Measured properties

When BaTiSi3O9 (benitoite, P-6c2, 28 atoms per cell) is measured, the volume of the unit cell is 372.8 Å³.
When H2C4SN2Cl2 (P21/c, Z = 4, 100 K, diffraction) is measured, the volume of the unit cell is 639 Å³.